DFT results

C17H14BrMnN2O4S (P-1, no. 2)
functional: r2SCAN+rVV10
electrons per atom (filled shells, Br 4p): 5.5
band centre from the valence band top (filled shells, Br 4p): -1.43 eV

ZnCr2O6 (C2/m)
functional: r2SCAN+U
mean on site force constant (Zn): 89 N/m
mean on site force constant (Cr): 710 N/m
mean on site force constant (O): 257 N/m

Mo2YLiO8 (P-1, no. 2)
functional: r²SCAN
elastic constant (C45): 4.3 GPa
elastic constant (C46): 3.7 GPa
elastic constant (C56): -1.1 GPa

IrRhSrP2 (P3_221, no. 154)
functional: r²SCAN
hole mass (in the ab plane): 1.2 m_e
hole mass (along c): 0.52 m_e

Ge4SeS3 (P-1)
functional: evGW0 from r2SCAN
least direct gap by evGW0: 1.87 eV

MoCu2Te5 (P2, no. 3)
functional: r2SCAN+rVV10
density: 6.50 g/cm³
energy above competing phases: 57 meV/atom
cohesive energy: 3.44 eV/atom
states at Fermi level: 0.24 per eV per atom

Tl6SeI4 (P4/mnc, no. 128)
functional: r2SCAN+rVV10
elastic constant (C11): 27.3 GPa
elastic constant (C12): 10.0 GPa
elastic constant (C13): 9.4 GPa
elastic constant (C33): 34.1 GPa
elastic constant (C44): 11.1 GPa
elastic constant (C66): 11.9 GPa

Al2O3 (P6_3/mmc, no. 194), 8 GPa
functional: PET-OMat-S (machine-learned potential)
volume: 9.0 Å³/atom
experiment: Al2O3 (R-3c) at ambient pressure: volume 8.47 Å³/atom (diffraction)